Within r2SCAN+rVV10, RbTl2BS3 in P2_1 is found to have a volume of 25.9 Å³/atom.
Within r2SCAN, Li2GdPt2As2 in R-3m is found to have a volume of 18.2 Å³/atom.
AgBiGe3Te5 in R3m was studied in r2SCAN+rVV10, where its volume equals 27.7 Å³/atom.
In the lab, unstrained Ag (P63/mmc) shows a volume of 17.81 Å³/atom (diffraction). hcp Ag in P6_3/mmc (-0.5% isotropic strain within the (0001) plane) was studied in EAM (force field), where its volume equals 17.0 Å³/atom.
Within r2SCAN, LiMgRhPd in P3m1 is found to have a volume of 14.6 Å³/atom.
Within PBEsol+D3(BJ), GaAlSb2 in P-4m2 (at 2 GPa) is found to have a volume of 27.1 Å³/atom.
vacancy-ordered double perovskite Cs2PdBr6 was studied in r2SCAN, where its volume equals 34.7 Å³/atom.
ordered In0.5Ga0.5Se in R3m was studied in r2SCAN+rVV10, where its volume equals 26.9 Å³/atom.
When Sn (Fd-3m) is measured, the volume is 34.19 Å³/atom (diffraction). Within SevenNet-l3i5 (machine-learned potential), gray tin (Sn) is found to have a volume of 36.8 Å³/atom.
Within r2SCAN, TiH in P-3m1 is found to have a volume of 9.7 Å³/atom.
In2AlSb3 in I-4m2 was studied in PBEsol+D3(BJ), where its volume equals 32.1 Å³/atom.
Within PBE, YbMgAg in Pnma is found to have a volume of 24.5 Å³/atom.
When CaO (Fm-3m) is measured, the volume is 13.94 Å³/atom (298 K, diffraction). rock-salt CaO in Fm-3m was studied in r2SCAN+rVV10, where its volume equals 13.7 Å³/atom.
NaPtP in P213 was studied in r2SCAN, where its volume equals 20.2 Å³/atom.
Nb2Ga7C in R-3m was studied in r2SCAN, where its volume equals 16.4 Å³/atom.
PdP4 in C2/m was studied in r2SCAN, where its volume equals 17.0 Å³/atom.
Within r2SCAN+U, Li2FeF5 in Cm is found to have a volume of 10.7 Å³/atom.
Within r2SCAN, Sc3BN in P3m1 is found to have a volume of 15.6 Å³/atom.
As measured, SnO (Cmc21) at ambient pressure has a volume of 19.88 Å³/atom (diffraction). Within LDA, SnO in Cmc2_1 (pressurized to 4 GPa) (remark: doubtful) is found to have a volume of 15.1 Å³/atom.
In experiments on ZnF2 (P42/mnm) at ambient pressure, the volume is 11.56 Å³/atom (293 K, diffraction). rutile ZnF2 (pressurized to 3 GPa) was studied in AM05, where its volume equals 11.4 Å³/atom.
Experimentally, RbCl (Fm-3m) has a volume of 35.60 Å³/atom (diffraction). Within PET-OMAD-S (machine-learned potential), RbCl in R-3m is found to have a volume of 29.4 Å³/atom.
Within r2SCAN, CuAl11O17 in P6_3/mmc is found to have a volume of 10.4 Å³/atom.
Within r2SCAN+D4, (H3O)GeCl3 in R3 is found to have a volume of 20.1 Å³/atom.
When unstrained CdTe (F-43m) is measured, the volume is 34.01 Å³/atom (diffraction). zincblende CdTe in F-43m (-1% isotropic strain within the (110) plane) was studied in AM05+SOC, where its volume equals 34.4 Å³/atom.